ZnHfN2 (R-3m) was studied in DFT-PBEsol, where its atomic volume equals 14 A^3/atom.

Cu₄Pd₇Ti (P3̄m1) was studied in DFT-r2SCAN, where its atomic volume equals 14 A^3/atom.

Within DFT-HSE06, CsCl-type BiTh is found to have an atomic volume of 30 A^3/atom.

Within DFT-r2SCAN, AsPTa₂ (Pmm2) (4:4 superlattice) is found to have an atomic volume of 17 A^3/atom.

Within vdW-DF2, Hf2ZrN2 (C2/m) is found to have an atomic volume of 15 A^3/atom.

Within DFT-HSE06, Rb4Cd4O2SeS3 (P1) is found to have an atomic volume of 26 A^3/atom.

Hf3Ti2In3 (Immm) was studied in HSE03, where its atomic volume equals 21 A^3/atom.

Within PET-OMat-S (machine-learned potential), O₃RuSr (Imma) (biaxially strained by -1% in the (010) plane) is found to have an atomic volume of 12 A^3/atom. Experimentally, unstrained O3RuSr (Pnma) has a volume of 12.08 Å³/atom (diffraction).

Fr₂I₆W (Fm3̄m) was studied in r2SCAN+U+rVV10, where its atomic volume equals 43 A^3/atom.

Co₃Si₂ (R3̄m) was studied in DFT-PBEsol, where its atomic volume equals 12 A^3/atom.

Within DFT-r2SCAN, CrCuS₆Ti₂ (P312) is found to have an atomic volume of 18 A^3/atom.

Within r2SCAN+D3(BJ), CO₂ (Pnma) (remark: doubtful: two programs disagree under rVV10) is found to have an atomic volume of 14 A^3/atom. When CO2 (Pa-3) is measured, the volume is 14.82 Å³/atom (150 K, diffraction).

CoGa₂Sc (Cmcm) was studied in DFT-r2SCAN, where its atomic volume equals 15 A^3/atom.

Within r2SCAN+rVV10, C₁₂H₁₂NO₂P (P2₁) is found to have an atomic volume of 10 A^3/atom.

layered perovskite O₄Sr₂Ti was studied in r2SCAN+rVV10, where its atomic volume equals 13 A^3/atom. As measured, it has a volume of 13.58 Å³/atom (diffraction).

K2TlCuBr5 (Cmc21) was studied in r2SCAN+U+rVV10, where its atomic volume equals 30 A^3/atom.